First-principles data

Formula & Space group & Case & experiment & Theory & Remark & Result \\
\hline
pseudobrookite MgTi$_{2}$O$_{5}$ & - & - & volume 11.37 Å³/atom (diffraction) & GGA-PBEsol & - & V/N 11.3 Å3/atom \\
YPdRuO$_{5}$ & #10 & - & - & r²SCAN & - & V/N 11.7 Å3/atom \\
stannite-type copper zinc germanium sulfide & - & +1% uniaxial strain along [001] & - & PET-OMat-S (machine-learned potential) & - & V/N 19.1 Å3/atom \\
Y3NiAl5 & P-62m & - & - & GGA-PBEsol & - & lowest zone-centre optic mode frequency (negative when imaginary) 123.3 1/cm; phonon-limited basal-plane resistivity at 300 K 23.58 μΩ·cm; 300 K lattice-scattering resistivity along c 27.42 μΩ·cm; electron-phonon interaction constant lambda 0.193; average distance an electron travels between collisions at 300 K 10.54 nm \\
MgZnTe$_{2}$ & #156 & - & - & r2SCAN and r2SCAN+rVV10 & - & n (E ⊥ c) 2.518; n (E ∥ c) 2.483 \\
Y$_{3}$BiTe$_{2}$ & #71 & - & - & r2SCAN+rVV10 & - & formation energy per atom -1.42 eV atom⁻¹ \\
LaRhP & #109 & uniaxial strain ∥ [110]: -1.6% & - & MACE-MPA-0 (machine-learned potential) & without LO-TO splitting & highest phonon wavenumber at q = 0 (without LO–TO splitting) 260 1/cm \\
LiSrP(10$\bar{1}$1) surface & #194 & slab: large & - & the study of adsorption in HSE06+D4 (starting from r2SCAN's structures) & - & E$_{ads}$ of CO (HSE06+D4) -0.63 eV \\
Al(100)/BaSnO$_{3}$(100) stack & - & - & - & r2SCAN+rVV10 & this method failed a lab check: work of separation & separation work 2.24 J/m2 \\
MnSn5Se6 & C2/m & - & - & r2SCAN+rVV10 & - & CBM effective mass 0.21 m_0 \\
Y$_{2}$Ge$_{2}$O$_{7}$ & #12 & +2% biaxial (001) strain at constant perpendicular cell length & - & DD-RSH-CAM & - & calculated smallest valence-to-conduction band gap at the same k-point 7.703 eV \\
CsBeVTe$_{3}$ & #11 & - & - & r2SCAN+rVV10 & - & CBM effective mass 3.70 m_0 \\
TiHf$_{2}$Ga & #123 & in the TiNb$_{2}$Ga lattice & - & r²SCAN & doubtful & Fermi-surface average of v$_{F}$ 2.378 10⁵ m/s \\
zinc-blende CoO & F-43m & - & - & harmonic phonons (r2SCAN, with PBEsol+U's Born charges) & - & upper bound over lower bound of the lowest forbidden phonon frequency range (DFT-r2SCAN, 1 if there is none) 1.62; volumetric heat capacity at 298 K in the harmonic approximation (r2SCAN) 2.903 MJ/(m³·K) \\
Pb2HfNbO6 & P4/mmm & P4/mmm order with 67% unlike pairs & - & HSE06 & doubtful: it includes the strain energy of another functional's geometry & energy relative to the Fm$\bar{3}$m ordering 3.170 meV per atom \\
MnN$_{2}$Se$_{2}$ & #12 & parallel spins & - & HSE06 & - & highest spin moment of any atom 3.626 Bohr magnetons \\
Cs$_{2}$CdGe$_{3}$S$_{8}$ & #19 & - & - & vdW-DF3-opt2 & - & formation energy per atom -0.74 eV atom⁻¹ \\
CaLaPt4 & F-43m & - & - & r²SCAN & - & nearest-neighbour Pt–Pt distance 2.73 Å; shortest Ca–Pt distance 3.21 Å; shortest La–Pt distance 3.21 Å \\
Pnma Ca3SiO(100) on F-43m BeS(110) & - & - & - & r2SCAN+rVV10 with HSE06 band edges & - & VBM of Ca$_{3}$SiO relative to BeS 3.54 eV; CBM of Ca$_{3}$SiO relative to BeS 0.0112 eV \\
orthorhombic NaBF$_{4}$(100) surface & - & F termination above NaBF$_{2}$, from the bulk band edges & - & HSE06 & - & CBM depth below vacuum 0.82 eV \\
KAgTcCl$_{6}$ & #163 & - & - & r2SCAN+rVV10 shifted to the HSE06 gap & - & refractive index for 589 nm light polarised normal to the c axis 2.08; refractive index along the c axis at 589 nm 1.93 \\
AgCuF$_{6}$(11$\bar{2}$0) surface & #148 & film thickness 5.2 Å & - & HSE06 & - & CBM depth below vacuum 8.69 eV \\
YMnPd$_{6}$ & #123 & - & - & r²SCAN & - & bulk modulus B$_{0}$ 146 GPa \\
C$_{6}$H$_{9}$N$_{3}$S$_{3}$ & #176 & - & - & r2SCAN+rVV10 & - & first-order pressure coefficient of the electronic gap -211 meV/GPa; calculated volume deformation potential of the band gap a$_{V}$ 2.76 eV; calculated derivative of the smallest direct gap with respect to ln V 2.76 eV; B 13.1 GPa \\
In$_{2}$SbP & #122 & absolute temperature 300 K & - & r2SCAN+rVV10 & - & frequency below which phonons contribute 50% of κ$_{L}$ in 100 nm grains 54 1/cm; frequency below which phonons contribute 90% of κ$_{L}$ in 100 nm grains 124 1/cm \\
CaIn$_{2}$S$_{4}$ & #74 & - & - & r²SCAN & - & average Ca Bader charge 1.51 e; average In Bader charge 1.43 e; average S Bader charge -1.09 e \\
Hf2Se3S & P-3m1 & - & - & r2SCAN+rVV10 & without LO-TO splitting & highest phonon wavenumber at q = 0 (without LO–TO splitting) 292 1/cm \\
Y$_{2}$Se$_{3}$ & #70 & - & - & HSE06 + spin-orbit coupling & - & ratio of electrical conductivity to relaxation time at 900 K without doping 5e-05 ×10¹⁸ per Ω m s \\
K3CrO4 & Fmm2 & - & - & r2SCAN+U & - & Cr-site V$_{zz}$ -7.66 ×10²¹ V/m²; η$_{Q}$(Cr) 0.16; Cr quadrupolar coupling constant C$_{Q}$ (absolute value) 27.8 MHz; highest Cr NQR frequency 14.0 MHz \\
cubic Cs2NaAlF6 & Fm-3m & (110) surface, 9.1 Å film & - & BEEF-vdW & - & CBM depth below vacuum 2.56 eV \\
RbPrHgSe$_{3}$ & #63 & - & - & r2SCAN+rVV10 & 4f levels left out & energy above hull (E$_{hull}$) 1 meV per atom; crystal density 5.97 g/cm³; ΔH$_{f}$ (incl. SOC) -1.427 eV atom⁻¹ \\
layered perovskite K$_{2}$La$_{2}$Ti$_{3}$O$_{10}$ & - & conduction electrons & - & HSE06 + spin-orbit coupling & - & thermopower S with 1e+18 carriers/cm³ at 300 K -464 μV K⁻¹; thermopower S with 1e+19 carriers/cm³ at 300 K -266 μV K⁻¹; thermopower S with 1e+20 carriers/cm³ at 300 K -79 μV K⁻¹ \\